GaNi<sub>5</sub>Sc<sub>6</sub> [Cmmm, orthorhombic] by DFT-r2SCAN -> shear modulus 44.3 GPa, Young's modulus 117 GPa, Poisson ratio 0.32, density 5.43 g/cm³, hydrostatic bulk modulus 111 GPa, universal anisotropy index 0.08
Sb<sub>2</sub>Te<sub>3</sub> [Pnma, orthorhombic] by r2SCAN+rVV10 -> shear modulus 9 GPa, Young's modulus 23 GPa; vs measured: Sb2Te3 (R-3m): shear modulus = 18 GPa (polycrystal, 300 K, resonant ultrasound), Young's modulus = 45 GPa (polycrystal, 300 K, resonant ultrasound)
BGaV<sub>2</sub> [P6<sub>3</sub>/mmc, hexagonal] by DFT-PBEsol -> shear modulus 110 GPa, Young's modulus 273 GPa
BiFe<sub>2</sub>MgO<sub>6</sub> [R3, rhombohedral] by r2SCAN+U -> shear modulus 71.8 GPa, Young's modulus 187 GPa, Poisson ratio 0.30, density 6.47 g/cm³, hydrostatic bulk modulus 157 GPa, universal anisotropy index 0.17
AgAu<sub>4</sub>Ga<sub>3</sub>La<sub>2</sub> [P-4m2, tetragonal] by DFT-r2SCAN -> shear modulus 17.2 GPa, Young's modulus 48.7 GPa, Poisson ratio 0.42, density 10.8 g/cm³, hydrostatic bulk modulus 96.4 GPa, universal anisotropy index 0.61
Ag<sub>2</sub>Cu [I4/mmm, tetragonal] by DFT-r2SCAN -> shear modulus 30.7 GPa, Young's modulus 84.5 GPa, Poisson ratio 0.38, density 10.1 g/cm³, hydrostatic bulk modulus 115 GPa, universal anisotropy index 2.4
AgSn<sub>3</sub> [Pmmm, orthorhombic] by DFT-r2SCAN -> shear modulus 12 GPa, Young's modulus 32 GPa
Fe9ZnGe2 [I4/mmm] by DFT-r2SCAN -> shear modulus 45 GPa
Sc2CoIn [P4/mmm] by DFT-r2SCAN -> shear modulus 53 GPa, Young's modulus 131 GPa
AlCaFGe [P4/nmm, tetragonal] by DFT-r2SCAN -> shear modulus 35.4 GPa, Young's modulus 89.6 GPa, Poisson ratio 0.27, density 3.67 g/cm³, hydrostatic bulk modulus 62.3 GPa, universal anisotropy index 0.73
Li2MnRh2O5 [P3m1] by r2SCAN+U -> shear modulus 43 GPa, Young's modulus 116 GPa
La<sub>4</sub>PdPt<sub>2</sub> [C2/m, monoclinic] by DFT-r2SCAN -> shear modulus 16.0 GPa, Young's modulus 43.4 GPa, Poisson ratio 0.35, density 8.30 g/cm³, hydrostatic bulk modulus 48.6 GPa, universal anisotropy index 0.29
O<sub>3</sub>ScY [Ibca, orthorhombic] by DFT-r2SCAN -> shear modulus 74 GPa, Young's modulus 192 GPa
CdI<sub>6</sub>In<sub>4</sub> [P4/mnc, tetragonal] by r2SCAN+rVV10 -> shear modulus 10.4 GPa, Young's modulus 26.3 GPa, Poisson ratio 0.26, density 5.66 g/cm³, hydrostatic bulk modulus 18.5 GPa, universal anisotropy index 0.64
O<sub>5</sub>Sr<sub>2</sub>Zn<sub>3</sub> [Immm, orthorhombic] by DFT-r2SCAN -> shear modulus 58 GPa, Young's modulus 150 GPa
Ba<sub>3</sub>In<sub>3</sub>Sr<sub>2</sub> [Immm, orthorhombic] by DFT-r2SCAN -> shear modulus 12.7 GPa, Young's modulus 31.1 GPa, Poisson ratio 0.23, density 4.50 g/cm³, hydrostatic bulk modulus 18.8 GPa, universal anisotropy index 0.53
SrWF5 [C2/c] by r2SCAN+U -> shear modulus 19.2 GPa, Young's modulus 52.4 GPa, Poisson ratio 0.37, density 4.92 g/cm³, hydrostatic bulk modulus 66.2 GPa, universal anisotropy index 21
Ta2NbWB4 [Amm2] by DFT-r2SCAN -> shear modulus 222 GPa, Young's modulus 536 GPa, Poisson ratio 0.21, density 12.8 g/cm³, hydrostatic bulk modulus 308 GPa, universal anisotropy index 0.11
TaIr2AlSb2 [I-42d] by r2SCAN+rVV10 -> shear modulus 65 GPa, Young's modulus 174 GPa
As<sub>4</sub>Nb<sub>7</sub> [C2/m, monoclinic] by DFT-r2SCAN -> shear modulus 93.4 GPa, Young's modulus 241 GPa, Poisson ratio 0.29, density 8.41 g/cm³, hydrostatic bulk modulus 190 GPa, universal anisotropy index 0.20
HfPS<sub>5</sub>Tl [P-1, triclinic] by r2SCAN+rVV10 -> shear modulus 10.4 GPa, Young's modulus 26.4 GPa, Poisson ratio 0.27, density 4.78 g/cm³, hydrostatic bulk modulus 17.3 GPa, universal anisotropy index 2.2
Bi<sub>2</sub>O<sub>2</sub>S<sub>3</sub>Sr<sub>2</sub> [C2/m, monoclinic] by DFT-r2SCAN -> shear modulus 24.6 GPa, Young's modulus 63.2 GPa, Poisson ratio 0.28, density 5.82 g/cm³, hydrostatic bulk modulus 47.1 GPa, universal anisotropy index 0.59
Pd3Zn2Al [P-3m1] by DFT-r2SCAN -> shear modulus 32.3 GPa, Young's modulus 90.8 GPa, Poisson ratio 0.41, density 9.42 g/cm³, hydrostatic bulk modulus 164 GPa, universal anisotropy index 19
PtS<sub>4</sub>Sb [C2/m, monoclinic] by r2SCAN+rVV10 -> shear modulus 18.3 GPa, Young's modulus 47.7 GPa, Poisson ratio 0.30, density 5.81 g/cm³, hydrostatic bulk modulus 31.3 GPa, universal anisotropy index 3.2
CuNb<sub>2</sub>S<sub>4</sub> [P3m1, trigonal] by r2SCAN+rVV10 -> shear modulus 35 GPa, Young's modulus 91 GPa
Mg<sub>4</sub>O<sub>5</sub>Ru [C2/m, monoclinic] by DFT-r2SCAN -> shear modulus 113 GPa, Young's modulus 281 GPa
RuSn6Bi2 [P-62m] by r2SCAN+rVV10 -> shear modulus 13.6 GPa, Young's modulus 37.9 GPa, Poisson ratio 0.40, density 8.63 g/cm³, hydrostatic bulk modulus 60.5 GPa, universal anisotropy index 0.62
Cl<sub>2</sub>Ge<sub>3</sub>La<sub>3</sub> [C2/m, monoclinic] by r2SCAN+rVV10 -> shear modulus 36.3 GPa, Young's modulus 91.4 GPa, Poisson ratio 0.26, density 5.66 g/cm³, hydrostatic bulk modulus 63.3 GPa, universal anisotropy index 0.26
Mo<sub>5</sub>TaTe<sub>8</sub> [P3<sub>1</sub>, trigonal] by DFT-r2SCAN -> shear modulus 15 GPa, Young's modulus 39 GPa
Cr<sub>5</sub>O<sub>18</sub>Sr<sub>9</sub> [Cmc2<sub>1</sub>, orthorhombic] by r2SCAN+U -> shear modulus 69.0 GPa, Young's modulus 173 GPa, Poisson ratio 0.25, density 5.06 g/cm³, hydrostatic bulk modulus 117 GPa, universal anisotropy index 0.05
Ba6PtCu [R-3] by DFT-r2SCAN -> shear modulus 7.3 GPa, Young's modulus 18.4 GPa, Poisson ratio 0.26, density 4.36 g/cm³, hydrostatic bulk modulus 12.5 GPa, universal anisotropy index 0.35
HoMnGe [Pnma] by DFT-r2SCAN -> shear modulus 53.4 GPa, Young's modulus 132 GPa, Poisson ratio 0.24, density 8.30 g/cm³, hydrostatic bulk modulus 83.5 GPa, universal anisotropy index 0.61